Computed values

When Ni2TaAl (Fm-3m) is measured, a = 5.96 Å.
Q: What does RPBE give for Ni2TaAl (Fm-3m)?
A: The lattice parameter a is 6.028 Å.